Simulation summary

At the r²SCAN level, Ba5In (C2/m) shows a volume of 57.1 Å³/atom.

According to r²SCAN, LiCuS (Cmcm) has a volume of 14.8 Å³/atom.

At the r²SCAN level, V4C3 (Cmmm) shows a volume of 9.9 Å³/atom.

According to r²SCAN, ScTi2Pb (Cmcm) has a volume of 20.6 Å³/atom.

At the PET-OMat-S (machine-learned potential) level, Y3FeZn2 (P4/mmm) shows a volume of 21.7 Å³/atom.

According to HSE, LaFe2Al (R-3m) (remark: doubtful) has a volume of 21.0 Å³/atom.

According to HSE, KLiZrF6 (P312) has a volume of 16.4 Å³/atom.

According to r²SCAN, CuSn(PO4)2 (P21/m) has a volume of 12.1 Å³/atom.

According to r²SCAN, Nb5Mn4Pd (C2) has a volume of 15.9 Å³/atom.

At the HSE12s level, Ni2AuGa (P4/mmm) (+1.2% equibiaxial strain in (001)) shows a volume of 13.0 Å³/atom.

According to rigid-ion Morse (force field), dicalcium silicate (Ca2SiO4) (Fddd) has a volume of 13.4 Å³/atom. In experiments on Ca2SiO4 (P21/c), the volume is 12.36 Å³/atom (diffraction).

At the PBE+U level, Eu3Cu3Sb4 (I-43d) shows a volume of 24.8 Å³/atom.

At the r²SCAN level, Y2MnCoSi2C (Cm) shows a volume of 15.7 Å³/atom.

According to HSE, ZnIn3AsSe4 (P1) (ordered P1 structure with 44% unlike-atom pairs) has a volume of 28.2 Å³/atom.

According to HSE, Sr2PtCoSi2 (P-4m2) has a volume of 23.4 Å³/atom.

At the PET-OMAD-S (machine-learned potential) level, Ag2HgGeS4 (I-42m) (-1% equibiaxial strain in (001)) shows a volume of 22.3 Å³/atom.